Simulation summary

At the r²SCAN+rVV10 level, CsNaGa<sub>2</sub>Cl<sub>8</sub> (R-3) shows a mean atomic volume of 27.5 Å^3/atom. According to r²SCAN, Pb4HgS5 (R-3m) has a mean atomic volume of 25.4 Å^3/atom. At the r²SCAN level, LaInSe<sub>2</sub> (R-3m) shows a mean atomic volume of 31.9 Å^3/atom. At the r²SCAN level, LaPd4In2 (I4/mmm) shows a mean atomic volume of 19.3 Å^3/atom. According to r²SCAN, Y2Th4SnSe12 (C2/m) has a mean atomic volume of 33.2 Å^3/atom. At the GGA-PBEsol level, FePtPd3Ir3 (Pmm2) shows a mean atomic volume of 14.1 Å^3/atom. According to r²SCAN, ZrNiPdSi<sub>2</sub> (I-4m2) has a mean atomic volume of 14.7 Å^3/atom. At the PET-OMat-S (machine-learned potential) level, HfZr6In (Amm2) (-0.8% uniaxial strain along [001]) shows a mean atomic volume of 22.8 Å^3/atom. According to r²SCAN, Nd<sub>2</sub>Zr<sub>3</sub>N<sub>3</sub> (C2/m) has a mean atomic volume of 17.7 Å^3/atom. According to BEEF-vdW, PtSeS (P2/m) (remark: doubtful: it relaxed to a cell whose proportions differ from the given one's by over 8%) has a mean atomic volume of 23.4 Å^3/atom. At the GGA-PBEsol level, Ge<sub>2</sub>Si<sub>2</sub>C (Imm2) (biaxial ε<sub>∥</sub> = -3.6%, (100) plane) shows a mean atomic volume of 16.1 Å^3/atom. At the r²SCAN level, MnNi<sub>4</sub>Al<sub>3</sub> (R-3m) shows a mean atomic volume of 11.8 Å^3/atom. At the r²SCAN level, BaSrCa<sub>3</sub> (Cmcm) shows a mean atomic volume of 49.6 Å^3/atom. According to PBEsol+U, Hf<sub>2</sub>Ti<sub>2</sub>O (P4/mmm) (+1% axial strain in the [110] direction) has a mean atomic volume of 16.3 Å^3/atom. According to r²SCAN, BaRhIn (Pnma) has a mean atomic volume of 25.8 Å^3/atom. At the r²SCAN+rVV10 level, kingite (Al<sub>3</sub>(PO<sub>4</sub>)<sub>2</sub>F<sub>3</sub>·7H<sub>2</sub>O) shows a mean atomic volume of 8.5 Å^3/atom. In experiments on it, the volume is 8.72 Å³/atom (diffraction). According to vdW-DF-cx, ZrB12 (Fm-3m) has a mean atomic volume of 7.8 Å^3/atom. In the lab, ZrB12 (Fm-3m) shows a volume of 7.82 Å³/atom (293 K, diffraction). At the r²SCAN level, SrAuO<sub>2</sub> (C2/m) (-1.5% axial strain in the [010] direction) shows a mean atomic volume of 15.8 Å^3/atom. At the r²SCAN level, Sr<sub>2</sub>CaSi<sub>6</sub> (P6/mmm) shows a mean atomic volume of 21.9 Å^3/atom. At the r²SCAN level, Ga<sub>5</sub>PAs<sub>4</sub> (I-4m2) shows a mean atomic volume of 22.2 Å^3/atom. At the HSE level, NaPd<sub>2</sub>GaSe<sub>4</sub> (P4/nmm) shows a mean atomic volume of 22.5 Å^3/atom. According to r²SCAN, CaAg<sub>2</sub>HfO<sub>4</sub> (P2) has a mean atomic volume of 15.3 Å^3/atom. At the GGA-PBEsol level, Ti3Pt5 (P4/mmm) shows a mean atomic volume of 15.3 Å^3/atom. Experimentally, Ti3Pt5 (Ibam) has a volume of 15.21 Å³/atom (diffraction). At the r²SCAN level, Co<sub>3</sub>GeN (Cmcm) shows a mean atomic volume of 10.3 Å^3/atom.